Task: estimate the PET-OMAD-S (machine-learned potential) result for orthorhombic LuCN$_2$F [Cmcm, orthorhombic] (remark: doubtful: it relaxed to a cell whose proportions differ from the given one's by over 8%).
Answer: lowest optical phonon frequency at Γ (imaginary shown as negative) 83.76 cm^-1, mean coefficient of linear thermal expansion at T = 300 K 0.821 ppm/°C, overall Grueneisen parameter (T = 300 K) 0.052, isobaric heat capacity at 300 K 91.00 J/(mol K) and entropy S at T = 298.15 K 106.20 J/(mol K)

Task: estimate the PET-OMAD-S (machine-learned potential) result for AlN [R3m].
Answer: lowest optical phonon frequency at Γ (imaginary shown as negative) 132.3 cm^-1, mean coefficient of linear thermal expansion at T = 300 K 3.344 ppm/°C, in-plane (⊥ c) coefficient of linear thermal expansion at 300 K 3.000 ppm/°C, α$_c$ at 300 K 4.031 ppm/°C, overall Grueneisen parameter (T = 300 K) 0.801 and isobaric heat capacity at 300 K 30.82 J/(mol K)
Measurements on AlN (P63mc) find a linear thermal expansion coefficient of 4.6 10⁻⁶/K (ceramic, 98% AlN) and a linear thermal expansion coefficient of 4.2 10⁻⁶/K (along c, 293 to 1073 K). Measurements on AlN (hexagonal, P63mc) find a linear thermal expansion coefficient of 5.3 10⁻⁶/K (in the basal plane). Measurements on AlN (wurtzite, P63mc) find a heat capacity of 30.6 J/(mol K) (300 K).

Q: What does PBEsol give for trigonal CaBe$_2$P$_2$ [P-3m1, trigonal]?
A: The lowest optical phonon frequency at Γ (imaginary shown as negative) is 141.2 cm^-1, the mean coefficient of linear thermal expansion at T = 300 K is 9.845 ppm/°C, the in-plane (⊥ c) coefficient of linear thermal expansion at 300 K is 9.022 ppm/°C, the α$_c$ at 300 K is 11.49 ppm/°C, the overall Grueneisen parameter (T = 300 K) is 1.180 and the isobaric heat capacity at 300 K is 101.75 J/(mol K).

Q: What does PET-OMAD-S (machine-learned potential) give for orthorhombic Rh$_2$Ir [Immm, orthorhombic]?
A: The lowest optical phonon frequency at Γ (imaginary shown as negative) is 150.4 cm^-1, the mean coefficient of linear thermal expansion at T = 300 K is 6.772 ppm/°C, the overall Grueneisen parameter (T = 300 K) is 2.200, the isobaric heat capacity at 300 K is 71.52 J/(mol K) and the entropy S at T = 298.15 K is 93.63 J/(mol K).

Q: What does r2SCAN give for rhombohedral AlGa$_5$N$_6$ [R3, rhombohedral]?
A: The lowest optical phonon frequency at Γ (imaginary shown as negative) is 148.6 cm^-1, the mean coefficient of linear thermal expansion at T = 300 K is 3.424 ppm/°C, the overall Grueneisen parameter (T = 300 K) is 0.811, the isobaric heat capacity at 300 K is 205.6 J/(mol K) and the entropy S at T = 298.15 K is 178.0 J/(mol K).

Q: What does PBEsol give for tetragonal ordered In$_{0.5}$Al$_{0.5}$S [I4/mcm, tetragonal]?
A: The lowest optical phonon frequency at Γ (imaginary shown as negative) is 43.15 cm^-1, the mean coefficient of linear thermal expansion at T = 300 K is 20.48 ppm/°C, the in-plane (⊥ c) coefficient of linear thermal expansion at 300 K is 27.57 ppm/°C, the α$_c$ at 300 K is 6.320 ppm/°C, the overall Grueneisen parameter (T = 300 K) is 1.474 and the isobaric heat capacity at 300 K is 45.58 J/(mol K).

Q: What does r2SCAN give for cubic Ca$_2$Rh [Fm-3m, cubic]?
A: The lowest optical phonon frequency at Γ (imaginary shown as negative) is 133.9 cm^-1, the mean coefficient of linear thermal expansion at T = 300 K is 15.98 ppm/°C, the overall Grueneisen parameter (T = 300 K) is 1.372, the isobaric heat capacity at 300 K is 75.18 J/(mol K) and the entropy S at T = 298.15 K is 122.58 J/(mol K).

Q: What does r2SCAN give for orthorhombic LaCN$_2$F [Cmcm, orthorhombic]?
A: The lowest optical phonon frequency at Γ (imaginary shown as negative) is 95.99 cm^-1, the mean coefficient of linear thermal expansion at T = 300 K is 12.54 ppm/°C, the overall Grueneisen parameter (T = 300 K) is 1.738, the isobaric heat capacity at 300 K is 92.80 J/(mol K) and the entropy S at T = 298.15 K is 104.45 J/(mol K).

Q: What does PBEsol give for LaYO3 [P21/m]?
A: The lowest optical phonon frequency at Γ (imaginary shown as negative) is 91.79 cm^-1, the mean coefficient of linear thermal expansion at T = 300 K is 10.41 ppm/°C, the overall Grueneisen parameter (T = 300 K) is 1.627, the isobaric heat capacity at 300 K is 106.00 J/(mol K) and the entropy S at T = 298.15 K is 116.70 J/(mol K).
In experiments on LaYO3 (Pnma), the linear thermal expansion coefficient is 11.4 10⁻⁶/K (doped with 10 mol% Sr, moist air, dilatometry).

Q: What does r2SCAN give for HT-TiPtGe [Pnma]?
A: The lowest optical phonon frequency at Γ (imaginary shown as negative) is 54.44 cm^-1, the mean coefficient of linear thermal expansion at T = 300 K is 9.595 ppm/°C, the overall Grueneisen parameter (T = 300 K) is 2.133, the isobaric heat capacity at 300 K is 71.97 J/(mol K) and the entropy S at T = 298.15 K is 98.49 J/(mol K).

Task: estimate the PET-OMAD-S (machine-learned potential) result for tetragonal ordered Ge$_{0.2}$Si$_{0.8}$C [I-4m2, tetragonal].
Answer: lowest optical phonon frequency at Γ (imaginary shown as negative) 177.4 cm^-1, mean coefficient of linear thermal expansion at T = 300 K 2.479 ppm/°C, overall Grueneisen parameter (T = 300 K) 0.682, isobaric heat capacity at 300 K 28.82 J/(mol K) and entropy S at T = 298.15 K 21.00 J/(mol K)

Task: estimate the PET-OMAD-S (machine-learned potential) result for trigonal PtCuSb$_2$ [P-3m1, trigonal].
Answer: lowest optical phonon frequency at Γ (imaginary shown as negative) 71.99 cm^-1, mean coefficient of linear thermal expansion at T = 300 K 13.73 ppm/°C, in-plane (⊥ c) coefficient of linear thermal expansion at 300 K 18.31 ppm/°C, α$_c$ at 300 K 4.560 ppm/°C, overall Grueneisen parameter (T = 300 K) 2.021 and isobaric heat capacity at 300 K 99.40 J/(mol K)

Task: estimate the PBEsol result for LaGe [Pnma].
Answer: lowest optical phonon frequency at Γ (imaginary shown as negative) 71.72 cm^-1, mean coefficient of linear thermal expansion at T = 300 K 10.67 ppm/°C, overall Grueneisen parameter (T = 300 K) 1.419, isobaric heat capacity at 300 K 50.28 J/(mol K) and entropy S at T = 298.15 K 81.92 J/(mol K)

Task: estimate the PET-OMAD-S (machine-learned potential) result for cubic Ti$_6$PdAg [Pm-3, cubic].
Answer: lowest optical phonon frequency at Γ (imaginary shown as negative) 125.5 cm^-1, mean coefficient of linear thermal expansion at T = 300 K 11.04 ppm/°C, overall Grueneisen parameter (T = 300 K) 1.695, isobaric heat capacity at 300 K 191.36 J/(mol K) and entropy S at T = 298.15 K 255.52 J/(mol K)

Task: estimate the r2SCAN result for hexagonal Sc$_2$TiB$_6$ [P6/mmm, hexagonal].
Answer: lowest optical phonon frequency at Γ (imaginary shown as negative) 291.8 cm^-1, mean coefficient of linear thermal expansion at T = 300 K 5.508 ppm/°C, overall Grueneisen parameter (T = 300 K) 1.286, isobaric heat capacity at 300 K 142.29 J/(mol K) and entropy S at T = 298.15 K 94.32 J/(mol K)

Q: What does PBEsol give for GaAl2As3 [C222]?
A: The lowest optical phonon frequency at Γ (imaginary shown as negative) is 76.36 cm^-1, the mean coefficient of linear thermal expansion at T = 300 K is 4.571 ppm/°C, the overall Grueneisen parameter (T = 300 K) is 0.599, the isobaric heat capacity at 300 K is 135.12 J/(mol K) and the entropy S at T = 298.15 K is 176.58 J/(mol K).